Calculated properties

Calculations on cesium dibromoiodide in No. 62 with r2SCAN+rVV10 yield a calculated minimum direct energy gap of 2.42 eV.

With HSE, we obtain for Ta2NbBr7 in No. 139 a calculated minimum direct energy gap of 0.94 eV.

Calculations on bismuth oxyfluoride in No. 1 with HSE yield a calculated minimum direct energy gap of 4.59 eV, a D_calc of 6.54 g cm⁻³ and an energy above the lowest-energy combination of other phases of 120 meV per atom. As measured, BiOF (P4/nmm) has a band gap of 3.93 eV (powder, diffuse reflectance). As measured, BiOF (zavaritskite, P4/nmm) has a density of 9 g/cm³ (synthetic).

Calculations on BaBe2GaP3 in No. 131 with HSE yield a calculated minimum direct energy gap of 0.49 eV.

Calculations on NaAsSe2 in No. 9 with HSE yield a calculated minimum direct energy gap of 1.82 eV. Experiment gives NaAsSe2 (gamma, monoclinic Pc) a band gap of 1.87 eV (powder, 300 K, diffuse reflectance).

With r²SCAN, we obtain for KAu(IO3)4 in No. 1 a calculated minimum direct energy gap of 2.59 eV.

With HSE, we obtain for Ca3SbN in Pm-3m a calculated minimum direct energy gap of 1.10 eV.

Calculations on LiGaSi2N4 in I-4 with HSE yield a calculated minimum direct energy gap of 4.86 eV.

With HSE, we obtain for Th(SO4)F2 in No. 15 a calculated minimum direct energy gap of 7.46 eV.

Calculations on TlNdS2 in No. 227 with HSE (remark: 4f levels left out) yield a calculated minimum direct energy gap of 2.45 eV.

With HSE, we obtain for rubidium cadmium bromide in No. 194 a calculated minimum direct energy gap of 3.97 eV.

With r²SCAN, we obtain for protactinium tetrachloride in No. 141 a calculated minimum direct energy gap of 0.89 eV.

Calculations on Mg2In2Te2Se3 in No. 5 with HSE06+D3 yield a calculated minimum direct energy gap of 2.18 eV, a D_calc of 4.89 g cm⁻³ and an energy above the lowest-energy combination of other phases of 78 meV per atom.

Calculations on tin disulfide in No. 227 with HSE yield a calculated minimum direct energy gap of 2.17 eV. When SnS2 (P-3m1) is measured, the smallest direct gap is 2.88 eV (optical measurement).

With HSE, we obtain for CuSnCl3 in R3c a calculated minimum direct energy gap of 3.54 eV.

Calculations on Li2Y2CdTe5 in P3m1 with HSE yield a calculated minimum direct energy gap of 2.55 eV, a D_calc of 5.21 g cm⁻³ and an energy above the lowest-energy combination of other phases of 26 meV per atom.